Computed values

Task: estimate the DFT (r2SCAN) result for CsNa2CuO2 [I4/mmm].
Answer: energy above hull 1 meV/atom, cohesive energy 3.28 eV/atom and density 4.30 g/cm³

Task: estimate the r2SCANh result for CaCr2O7 [P21].
Answer: energy of formation -2.0 eV per atom

Q: What does r2SCAN + SOC give for Cs3Ca2CdBr9 [P-3m1]?
A: The valence spin splitting is 0.00 meV, the valence spin splitting coefficient α is 0.00 eV Å, the conduction spin splitting is 0.00 meV and the conduction spin splitting coefficient α is 0.00 eV Å.

Task: estimate the r2SCAN+U result for Ni2W2O9 [Cmc21].
Answer: density 5.93 g/cm³ and energy above competing phases 222 meV/atom

Task: estimate the DFT (r2SCAN) result for half-Heusler LiGaSi.
Answer: mean longitudinal polar phonon 43 meV

Task: estimate the DFT (r2SCAN) result for S-site Bi (BiS) (site 1 of 3) in BaCu3InS4 [Ama2] (1 out of 16).
Answer: theoretical widest gap near the Fermi level 0.913 eV and theoretical gap between filled and empty levels 0.000 eV
Experiment gives undoped BaCu3InS4 (Ama2) a band gap of 2.02 eV (UV-vis diffuse reflectance).

Task: estimate the r2SCAN+rVV10 result for CaIn2Bi [I-4m2].
Answer: interband ε2 (3 eV) 11 and interband ε2 (5 eV) 4.4

Task: estimate the DFT (r2SCAN) result for La3Rh8Pt [R-3m].
Answer: mean Bader basin volume (La) 19.7 Å³, mean Bader basin volume (Rh) 17.3 Å³ and mean Bader basin volume (Pt) 20.9 Å³